DFT results

compound; symmetry; system; observed; method; remark; result
BiO(IO3) (bismuthyl iodate); Pca21; O vacancy, site 4a at 0.12 0.22 0.39, in equilibrium with the phases into which the crystal would decompose; -; r2SCAN+rVV10 with HSE06 band edges; further charges may be stable; defect formation energy at mid-gap 1.47 eV
Pm-3m TiIr3(100) on Pm-3m BaMoO3(100); -; -; -; r2SCAN+rVV10; -; "ideal work of separation (W_sep) 4.25 J/m2; minimum atom–atom distance between film and substrate 2.02 Å; contact potential across the interface 1.70 eV"
glassy Zr2Al2O7; -; electrons trapped by the film itself; -; DFT-HSE06; "this method missed its lab check; a learned potential made the glass"; "SD of vertical charge transition level from E_VBM across defect sites (q: -1 → 0) 0.20 eV; SD of vertical charge transition level from E_VBM across defect sites (q: -2 → -1) 0.44 eV"
SrMg3TiN4; I41/a; La substituting for Sr, in the growth that favours it most; -; r2SCAN with HSE06 band edges; further charges may be stable; "defect formation energy ΔHD,q (q = +1, EF = EV) -2.38 eV; defect formation energy ΔHD,q (q = -1, EF = EV) 4.22 eV; defect formation energy ΔHD,q (q = -2, EF = EV) 7.80 eV; defect formation energy ΔHD,q (q = -3, EF = EV) 11.62 eV"
Y3AuAl3Sn2; P-62m; -; -; DFT-r2SCAN; -; "modulus of rigidity 37.3 GPa; Young's modulus E 96.6 GPa; Poisson coefficient 0.30; mass density 6.43 g/cm3; bulk modulus (K) 78.4 GPa; universal anisotropy 0.94"
AcGaN2; P3121; -; -; DFT-r2SCAN; -; mean atomic volume 16.2 Å³/atom
Ca2ScPt7P3; I-4m2; -; -; DFT-r2SCAN; -; bandgap calculated with spin–orbit coupling (SOC) 0.00 eV
Co (cobalt metal); P6/mmm; -; Co (hcp, P63/mmc): saturation magnetisation = 1.82 T (298 K); r2SCAN + SOC; -; spin part of the magnetisation 1.91 T
SrCo2O4; Pmmn; -; -; r2SCAN+U; -; "first-order pressure coefficient of the electronic gap 8.7 meV/GPa; calculated volumetric deformation potential of the energy gap -1.36 eV; calculated dE_g^dir/d ln V -0.80 eV; bulk modulus (K) 156 GPa"
Mg2ScSbO6; R3; electrons; -; r2SCAN + SOC; -; "Seebeck coefficient (1e+18 cm⁻³ doping, 600 K) -532 uV/K; Seebeck coefficient (1e+19 cm⁻³ doping, 600 K) -339 uV/K; Seebeck coefficient (1e+20 cm⁻³ doping, 600 K) -181 uV/K; Seebeck coefficient (1e+21 cm⁻³ doping, 600 K) -113 uV/K"
Cs2Cd2AsBi; P4mm; -; -; PET-OMAD-S (machine-learned potential); -; B0 19 GPa
Ag2CoF5; Pbam; -; -; r2SCAN+U+rVV10; -; "elastic stiffness C44 23.0 GPa; elastic stiffness C55 20.1 GPa; elastic stiffness C66 18.3 GPa"
Li2Ti2Te3; P63/mmc; double counting: fixed, bands: r2scan, kelvin: 600; -; r2SCAN+DMFT at 600 K with a fixed double counting; -; relative DMFT spectral weight of the magnetic ions at the poorer gap edge (taken as 0 for no gap or a gap set by a wide band) 0.00 %
A-site-ordered perovskite TmCu3Fe4O12; Im-3; -; -; r2SCAN+U; -; ΔE to next VB (same spin) 0.00 eV
RbCuFe2Cl8; C2/m; -; -; r2SCAN+U+rVV10; -; ΔE to next VB (same spin) 0.06 eV
YSc6Zr; P-6m2; -; -; DFT-r2SCAN; metallic, and in good metals electrons carry most of the heat; "bulk-to-shear modulus ratio 1.76; vl 5.27 km s⁻¹; speed of sound (transverse waves) 3.00 km s⁻¹; average elastic wave velocity vm 3.34 km s⁻¹; Debye temperature TD 337 K; minimum phonon thermal conductivity 0.72 W m-1 K-1"
Sc4ZrAl2; R-3m; -; -; DFT-r2SCAN; -; "modulus of rigidity 37.1 GPa; Young's modulus E 94.6 GPa; Poisson coefficient 0.28; mass density 3.56 g/cm3; bulk modulus (K) 69.2 GPa; universal anisotropy 1.6"
InGa4P3Sb2; R3m; -; -; DFT-PBEsol; without LO-TO splitting; maximum zone-center phonon frequency (no LO-TO splitting) 354 cm⁻¹
Ba2LaAl2As4; C2/m; -; -; r2SCAN+rVV10; -; "As 4s orbital occupancy per atom 1.6; occupied As 4s band center relative to the Fermi level -11.49 eV; As 4p orbital occupancy per atom 4.2; occupied As 4p band center relative to the Fermi level -3.51 eV"
BaMgRhZn2; P4/mmm; -; -; DFT-r2SCAN; -; "Ba 5d partial density of states at the Fermi level per eV per Ba atom 1.13; Rh 4d partial density of states at the Fermi level per eV per Rh atom 0.22; Zn 3d partial density of states at the Fermi level per eV per Zn atom 0.009"
La2Ir3ZnGe4; P-4m2; -; -; DFT-r2SCAN; -; "interband ε2 at 0.5 eV 66; interband ε2 at 0.75 eV 51; interband ε2 at 1 eV 30; interband ε2 at 1.25 eV 31; interband ε2 at 1.5 eV 21; interband ε2 at 2 eV 12"
SrAlH5; Pbcm; holes; -; r2SCAN + SOC; -; "Seebeck coefficient (1e+18 cm⁻³ doping, 900 K) 769 uV/K; Seebeck coefficient (1e+19 cm⁻³ doping, 900 K) 571 uV/K; Seebeck coefficient (1e+20 cm⁻³ doping, 900 K) 379 uV/K; Seebeck coefficient (1e+21 cm⁻³ doping, 900 K) 213 uV/K"
CuCd2InS4; I-42m; electrons; -; r2SCAN + SOC; The undoped crystal's own electrons and holes change the coefficient by 10 μV/K or more up to 10¹⁸ per cm³ at 900 K, and the second set's often at heavier doping and lower temperature too. Those values hang on the gap, and on giving electrons and holes the same relaxation time. r2SCAN usually makes a gap too narrow. HSE06 gives these bands a gap of 1.47 eV; "maximum S²σ/τ at 300 K 1.3 ×10¹⁰ W/(m K² s); maximum S²σ/τ at 600 K 3.6 ×10¹⁰ W/(m K² s); maximum S²σ/τ at 900 K 6.6 ×10¹⁰ W/(m K² s)"
PrCu3Fe4O12; Im-3; -; volume = 10.11 Å³/atom (100 K, diffraction); r2SCAN+U; -; mean atomic volume 10.2 Å³/atom
CaCu4Ge2; R-3m; -; -; DFT-r2SCAN; -; "elastic stiffness C11 182 GPa; elastic stiffness C12 80.4 GPa; elastic stiffness C13 46.3 GPa; elastic stiffness C33 120 GPa; elastic stiffness C44 37.6 GPa; elastic stiffness C14 25.5 GPa"
CaHf3S6(110) surface; I41/amd; -; -; r2SCAN+rVV10; -; vacuum work function 3.51 eV
InGaBi2(102) surface; I-42d; -; -; r2SCAN+rVV10; -; surface energy per unit area 0.47 J/m2
LaAgPF; P4/nmm; -; -; DFT-r2SCAN; -; "density-of-states mass of conduction electrons 0.19 m_e; conduction band effective density of states Nc at 300 K 2.1e+18 per cm³; energy distance from the lowest conduction band to the next 0.65 eV; hole effective mass 0.36 m_e; hole density-of-states effective mass 0.99 m_e; valence band effective density of states Nv at 300 K 2.5e+19 per cm³"
Fe2IrGa; F-43m; -; -; DFT-r2SCAN; -; "interband ε2 at 0.5 eV 32; interband ε2 at 0.75 eV 22; interband ε2 at 1 eV 15; interband ε2 at 1.25 eV 10; interband ε2 at 1.5 eV 18; interband ε2 at 2 eV 26"
NiSb(0001) [P63/mmc]/Cu(111) [Fm-3m] stack, coincidence cell 2; -; -; -; r2SCAN+rVV10; -; minimum atom–atom distance between film and substrate 2.29 Å
ZrO2(100) [P42/nmc]/Sr2SnS4(010) [Ama2] stack, coincidence cell 3; -; -; -; r2SCAN+rVV10; -; "ideal work of separation (W_sep) 0.873 J/m2; minimum atom–atom distance between film and substrate 2.33 Å; interfacial dipole 0.379 eV"
SbP2; C2/m; -; -; r2SCAN+rVV10; -; mean imaginary dielectric constant ε₂ due to interband transitions at wavelengths of 800 to 2500 nm 7.0